Crystal & Space group & Functional & Result & measured \\
\hline
cubic CuAgZnGa & F$\bar{4}$3m & DFT-r2SCAN & 400–700 nm absorption cross section per volume of a sphere in water in the small-particle limit 11 μm²/μm³; 700–1350 nm absorption cross section per volume of a sphere in water in the small-particle limit 4.1 μm²/μm³ & - \\
orthorhombic CrO$_2$ (chromium(IV) oxide) & Pnma & r²SCAN+U & reflectance trough wavelength 550 nm; reflectance at the dip 9 % & - \\
orthorhombic HMgOF & Pmn2$_1$ & DFT-r2SCAN & volume 8.6 Å^3/atom & HMgOF (Pnma): volume = 9.10 Å³/atom (diffraction) \\
La5Sn2OSe & P4/mmm & r²SCAN+rVV10 & ε′(633 nm) 1.7; ε$_2$ at 633 nm 12 & - \\